Calculated properties

alpha-Mg$_{3}$Sb$_{2}$, temperature: 300 by Boltzmann equation in PET-MAD, on a structure that the potential relaxed and DFT didn't → coherence (tunnelling) conductivity normalised to total κ$_{L}$ at room temperature (BTE, MLIP force constants) 10 %, four-phonon scattering fraction for heat-carrying phonons at room temperature (BTE, MLIP) 13 %, mean free path above which phonons carry half of the heat at room temperature (Boltzmann transport, machine-learned potential) 7.7 nm
Al1 F9 V2 (#164) by r2SCAN+U → E$_{f}$ -3.40 eV/atom
Li3Zn2H5(BH4)2 (C2) by PBE → magnetic moment per atom 0.00 μ_B/atom
cubic CsCdCl$_{3}$ (#221), P = 1.5 GPa by WC → calculated direct band gap 2.276 eV; vs measured: CsCdCl3 (P63/mmc) at ambient pressure: optical gap = 4.75 eV (optical absorption)
Ag1 Cu2 Sb1 (#216), P = 2 GPa by PET-MAD-S 1.6 (machine-learned potential) → lowest zone-centre optic mode frequency (negative when imaginary) 55.00 cm⁻¹
Zn2V2O7 (P21/c) by a learned potential, quasi-harmonic to first order, on a structure that the potential relaxed and DFT didn't → direction-averaged linear CTE at room temperature (MLIP) 7.6 ppm/K, average linear CTE (300–1000 K, MLIP) 8.9 ppm/K, Grüneisen parameter γ at room temperature (MLIP) 0.92, MLIP-predicted isochoric thermal pressure coefficient at room temperature 2.41 MPa/K
Li1 Sn1 Y1 (#189) by r²SCAN → bulk modulus B$_{0}$ 54 GPa
Th4SbTe3 (Pm-3m), wavelength: 800, thickness: 10 by PBEsol → smallest principal plasma frequency ħω_p 4.90 eV, second-highest principal plasma energy divided by the highest 1, 800 nm reflectivity 69 %, plasmonic quality factor −ε$_{1}$/ε$_{2}$ at 800 nm 1.24, color coordinate L* 61, red–green coordinate a* 7